Computed values

Compound  Space group  System  Method  Result  experimental value
Ni2ZnGa  P4/mmm, tetragonal  -  r²SCAN  Im ε_inter at ħω = 0.5 eV 27; Im ε_inter at ħω = 0.75 eV 8.9; Im ε_inter at ħω = 1 eV 7.9; Im ε_inter at ħω = 1.25 eV 9.7; Im ε_inter at ħω = 1.5 eV 12; Im ε_inter at ħω = 2 eV 9.9  -
L12 Ni3Al  -  -1% uniaxial strain along [001]  WC  mean density of states in a window of roughly ±0.2 eV centred on E_F 1.083 states/eV per atom; mean Fermi velocity ⟨v_F⟩ 2.171 10⁵ m/s; DOS spin polarization near E_F -16.80 %; largest single-site spin moment (m_max) 0.143 Bohr magnetons  unstrained Ni3Al (cubic Cu3Au type (L1_2), Pm-3m): ordered moment 0.075 μB (for Ni, magnetisation)
ordered GaTe0.5Se0.5  R-3m, rhombohedral  -  GGA-PBEsol  C13 49.35 GPa; C33 83.95 GPa; C44 27.41 GPa; Drude ħω_p (ab-plane component) 7.501 eV; ħω_p,c 7.313 eV; product of resistivity and electron mean free path in the ab plane 9.842 10⁻¹⁶ Ω m²  -
La2Ni3RuP4  P-4m2  -  r²SCAN  centre of gravity of the occupied Ru 4d states with respect to the Fermi energy -2.82 eV; phosphorus 3p occupation number per atom 3.6; centre of gravity of the occupied P 3p states with respect to the Fermi energy -4.49 eV  -